{"formula": "Sb2Se3 (Pnma, 20 atoms per cell, powder X-ray diffraction)", "source": "experimental", "unit cell volume [Å³]": 544.9}
{"formula": "SnO2 (rutile type, P42/mnm, 6 atoms per cell)", "source": "experimental", "unit cell volume [Å³]": 71.97}